Computed values

## LaI₃ in Cmcm, 2D sheet, 1 layer
HSE06+D3(BJ) results
remark: doubtful: it includes the strain energy of another functional's geometry
ΔHf: -1.98 eV per atom

## TlIrS₂ in R-3m
LDA results
ΔHf: -0.48 eV per atom

## Ag₃ZnIn₈ in Pm-3m
LDA results
remark: doubtful: it includes the strain energy of another functional's geometry
ΔHf: -0.02 eV per atom

## Sr₂NiIr₃Sb₄ in P-4m2
r²SCAN results
ΔHf: -0.57 eV per atom

## MgTaPt₆ in P4/mmm
r²SCAN results
ΔHf: -0.77 eV per atom

## InI in Cmcm
optB88-vdW results
ΔHf: -0.54 eV per atom
measured: formation enthalpy = -116 kJ/mol, or -0.601 eV/atom (orthorhombic)

## Hg2In2ClF in Pmc21
r2SCAN+rVV10 results
ΔHf: -0.93 eV per atom

## Ga2Al2NSb3 in C2
MACE-MPA-0 (machine-learned potential) results
ΔHf: -0.21 eV per atom

## Sc₃Ti₂Ge₃ in P6₃/mcm
r²SCAN results
ΔHf: -0.85 eV per atom

## Pd₂Te in P6₃/mmc
HSE06 results
ΔHf: -0.40 eV per atom

## SnPtSSe₃ in Cm
rev-vdW-DF2 results
ΔHf: -0.42 eV per atom

## LaSb₂B₂N in I4/mmm
BLYP results
remark: doubtful: it includes the strain energy of another functional's geometry
ΔHf: -0.06 eV per atom

## BaMgBe2F8 in C2/m
r²SCAN results
ΔHf: -3.78 eV per atom

## In₂NbBr₆ in C2/m
PBEsol results
ΔHf: -0.90 eV per atom

## BeHgGeSe4 in I-4
HSE06 results
ΔHf: -0.47 eV per atom

## Ag3In2Ge in P6/mmm
LDA results
ΔHf: 0.13 eV per atom

## FePt₃Zn₂ in P4/mmm
LDA results
remark: doubtful: it includes the strain energy of another functional's geometry
ΔHf: -0.32 eV per atom

## HoNiSi2 in Cmcm
r²SCAN results
ΔHf: -0.88 eV per atom

## Cs₆Bi₄O₉ in P-1
r²SCAN results
ΔHf: -1.46 eV per atom

## Ca₈(OH)₁₄Te·H₂O in P1
r2SCAN+rVV10 results
ΔHf: -1.94 eV per atom

## RbIn2PaBr8 in P2/m
r2SCAN+rVV10 results
ΔHf: -1.34 eV per atom

## Ga6PAs5 in C222
LDA results
ΔHf: -0.34 eV per atom

## Y₅Sc₃Bi₆As₂ in R-3m
PET-OMAD-S+D3(BJ) (machine-learned potential) results
ΔHf: -0.99 eV per atom

## NaNCO in R3m
SevenNet-0 (machine-learned potential) results
ΔHf: -1.02 eV per atom
measured: formation enthalpy = -405 kJ/mol (298.15 K, critically evaluated thermochemical data)